{"formula": "monoclinic NbOBrF₂(001) surface", "sg": "P2₁, No. 4", "xc": "r2SCAN+rVV10", "surface energy per unit area [J m⁻²]": 0.1}
{"formula": "Pd2SbI2", "sg": "R3m", "xc": "linear response in PBEsol", "electron-phonon coupling parameter λ_el-ph": 0.38}
{"formula": "K4HBr3", "sg": "Pm-3m", "xc": "DFT (PBEsol)", "remark": "doubtful: the cell and its end members may not have kept one structure", "formation energy referenced to the Fm-3m phases of KBr and KH [meV/atom]": 38.19}
{"formula": "rock-salt potassium fluoride", "measured": "volume = 19.11 Å³/atom (diffraction)", "xc": "PBE+D3(BJ)", "average volume per atom [Å3/atom]": 19}
{"formula": "Ba3ZnAl2Si3", "sg": "P-62m", "xc": "DFT (r2SCAN)", "calculated E_gap [eV]": 0.0}
{"formula": "hexagonal intermetallic Au₃In", "sg": "P6₃/mmc, No. 194", "case": "no spin", "xc": "DFT (r2SCAN)", "mass per unit volume [g/cm^3]": 15.85, "E_coh per atom [eV per atom]": 3.30, "density of states at the Fermi energy [per eV per atom]": 0.33}
{"formula": "BaMgSn", "sg": "P4/nmm", "xc": "r2SCAN+rVV10", "mass per unit volume [g/cm^3]": 4.74, "energy relative to competing phases [meV/atom]": -85, "E_coh per atom [eV per atom]": 3.22, "density of states at the Fermi energy [per eV per atom]": 0.09}
{"formula": "cubic rubidium", "sg": "Im-3m, No. 229", "case": "+1.6% biaxial strain in the (001) plane", "xc": "DFT-LDA", "remark": "doubtful: the k-mesh, or the interpolation on it, may be too coarse", "E_strain [meV/atom]": -0.757, "mean in-plane stress σ_∥ (positive = tensile) [GPa]": -0.026}
{"formula": "A15 Mo3Sn", "sg": "Pm-3n", "xc": "PBEsol with the coupling to phonons", "electronic specific heat coefficient γ [mJ/(mol K²)]": 7.91}
{"formula": "Cs2PbTa2O7", "sg": "Fmm2", "xc": "DFT (r2SCAN)", "mass per unit volume [g/cm^3]": 7.97, "E_coh per atom [eV per atom]": 5.90}
{"formula": "thallium indium disulfide-III", "measured": "TlInS2 (C2/c): refractive index = 2.58 (at 1100 nm, in the basal plane, 300 K, reflection and transmission)", "xc": "r2SCAN, of the electrons alone, at long wavelengths", "n_max − n_min": 0.366, "index of refraction": 2.987}
{"formula": "rhombohedral iron aluminum oxide FeAl₃O₆", "sg": "R3, No. 146", "xc": "r2SCAN+U", "shear modulus [GPa]": 138.9, "E [GPa]": 350}
{"formula": "Li6MnSb3", "sg": "I-4m2", "xc": "DFT (PBE)", "magnetic moment [Bohr magnetons per atom]": 0.4}
{"formula": "monoclinic nickel iron oxide Ni₁₂Fe₇O₂₄", "sg": "C2/m, No. 12", "xc": "r2SCAN+U", "average volume per atom [Å3/atom]": 10}
{"formula": "tetragonal Tl₂Bi₃O₄Br₃", "sg": "P4/mmm, No. 123", "xc": "r2SCAN+rVV10", "magnetic moment [Bohr magnetons per atom]": 0.0}
{"formula": "delafossite LaCuO₂", "sg": "R-3m, No. 166", "measured": "volume = 18.10 Å³/atom (diffraction)", "xc": "MACE-MPA-0 (machine-learned potential)", "average volume per atom [Å3/atom]": 18}